BeBrCl in Pbam, -3% [001] uniaxial strain, lateral dimensions fixed
functional: r²SCAN+rVV10
conduction-band effective mass: 0.54 m_e

wurtzite AlN
functional: PBEsol
conduction-band effective mass: 0.30 m_e

tetragonal SnO
functional: r2SCAN
conduction-band effective mass: 0.26 m_e

GaB7N8 in Imm2
functional: r²SCAN+D3(BJ)
conduction-band effective mass: 0.62 m_e

zinc-blende ZnSe
functional: PBEsol
conduction-band effective mass: 0.09 m_e
measured: electron mass 0.13 m_e

CsK2P in Fm-3m
functional: LDA
conduction-band effective mass: 0.14 m_e

c-BN, +2.4% [110] uniaxial strain, lateral dimensions fixed
functional: non-SCC DFTB (tight binding)
conduction-band effective mass: 0.52 m_e

K2Sn2O3 in Pmmn
functional: r2SCAN
conduction-band effective mass: 0.53 m_e

YAuO2 in P63/mmc, carriers: electrons
functional: HSE06 with spin-orbit coupling where it matters
conduction-band effective mass: 0.43 m_e

B2AsSb in R3m
functional: r2SCAN
conduction-band effective mass: 0.30 m_e

LaAgO2 in P63/mmc
functional: r2SCAN
conduction-band effective mass: 0.83 m_e

delafossite AgInO2 in R-3m
functional: SCAN
conduction-band effective mass: 0.32 m_e

ordered MoS1.5Se0.5 in P2/m
functional: PBE+D3(BJ)
remark: doubtful
conduction-band effective mass: 0.70 m_e

alpha-AlH3, under 15 GPa pressure
functional: GLLB-SC
conduction-band effective mass: 0.37 m_e

AgZn2GaTe4 in I-42m, carriers: electrons
functional: HSE06 with spin-orbit coupling where it matters
conduction-band effective mass: 0.12 m_e

rock-salt SrO in Fm-3m
functional: LDA
conduction-band effective mass: 0.49 m_e
measured: electron mass 0.77 m_e (polaron, Hall mobility)